Simulation summary

crystal & symmetry & system & method & remark & ΔE_f [eV atom⁻¹] & lab value \\
\hline
Cs4Au2(CN)Cl & Cm & - & r2SCAN+rVV10 & - & -0.8 & - \\
Ta2AlB6 & R-3m & - & PBEsol & - & -0.5 & - \\
Mo4S8I & P2/m & - & r2SCAN+rVV10 & - & -0.9 & - \\
As2TeSe2 & P21/c & - & r2SCAN+rVV10 & - & -0.1 & - \\
Ba2CdWO6 & R-3 & - & PBE0 & - & -2.4 & - \\
lutetium oxychloride & R-3m & - & r2SCAN & - & -3.4 & formation enthalpy = -976.9 kJ/mol (powder, average of published experimental values) \\
Y2AgAu2 & I4/mmm & - & r2SCAN & - & -0.7 & - \\
Ra2BiPaO6 & I4/m & - & r2SCAN & - & -2.9 & - \\
quartz-type germania & - & - & RPBE & doubtful: it includes the strain energy of another functional's geometry & -1.5 & formation enthalpy = -551 kJ/mol (hexagonal, 298 K) \\
YRu3B2 & P6/mmm & - & r2SCAN & - & -0.5 & - \\
PbMgAu2S4 & I-4 & - & r2SCAN+rVV10 & - & -0.3 & - \\
YbBeO2 & I-42d & - & r2SCAN & - & -2.8 & - \\
Li2UF5 & Cmmm & - & r2SCAN+U & - & -3.6 & - \\
Co2AlSi3 & P-4m2 & - & r2SCAN & - & -0.4 & - \\
InGa2AlO6 & Cm & - & LDA & doubtful: it includes the strain energy of another functional's geometry & -2.3 & - \\
molybdenum diselenide & - & nanosheet & PBEsol & - & -0.7 & - \\